{"formula": "CsN2F", "sg": "C2/m", "xc": "r²SCAN+rVV10", "average volume per atom [Å³ per atom]": 24}
{"formula": "L10 IrV", "sg": "P4/mmm", "xc": "r²SCAN", "average volume per atom [Å³ per atom]": 14, "experimental value": "volume = 14.00 Å³/atom (diffraction)"}
{"formula": "Sc₄LiO₅", "sg": "I4/m", "xc": "r²SCAN", "average volume per atom [Å³ per atom]": 10}
{"formula": "CsNi2Sb2", "sg": "I4/mmm", "xc": "r²SCAN+rVV10", "average volume per atom [Å³ per atom]": 27}
{"formula": "Zn₂Mn₂HgSTe₄", "sg": "P1", "xc": "PBEsol", "average volume per atom [Å³ per atom]": 28}
{"formula": "IrAgLiF₆", "sg": "C2/c", "xc": "r²SCAN", "average volume per atom [Å³ per atom]": 14}
{"formula": "Co3Ge2", "sg": "R-3m", "xc": "r²SCAN", "average volume per atom [Å³ per atom]": 13}
{"formula": "AgIn2PSe2", "sg": "I-4m2", "xc": "r²SCAN+rVV10", "average volume per atom [Å³ per atom]": 27}